Measured properties

| compound | unit-cell volume [Å³], experimental |
|---|---|
| HgAl2Te4 (defect chalcopyrite, I-4, 14 atoms per cell, 298 K, structure assignment uncertain) | 436.5 |
| UAlPt (P-62m, Z = 3) | 175.7 |
| CsNO2 (P3121, 12 atoms per cell, neutron powder diffraction) | 233.4 |
| In2Si2O7 (C2/m, Z = 2, 300 K, diffraction) | 261.5 |
| Mg2Sn (CaF2 type, Fm-3m, Z = 4) | 311.7 |
| LaCoPO (P4/nmm, 8 atoms per cell, powder XRD) | 131.9 |
| CaCu3Cr4O12 (CaCu3Mn4O12 type, Im-3, Z = 2) | 383.4 |
| FeBiO3 (R-3m, hexagonal axes, 15 atoms per cell, diffraction) | 185.2 |
| PdPtF6 (R-3, hexagonal axes, Z = 3, single crystal, X-ray diffraction) | 314.7 |
| K2MoO4 (trigonal, P-3m1, 14 atoms per cell) | 267.8 |
| Fe3Sb2Br4O4 (Cmce, Z = 4, 293 K, diffraction) | 1136 |
| C9H5FNO2 (P21/c, 72 atoms per cell, 293 K, diffraction) | 749.2 |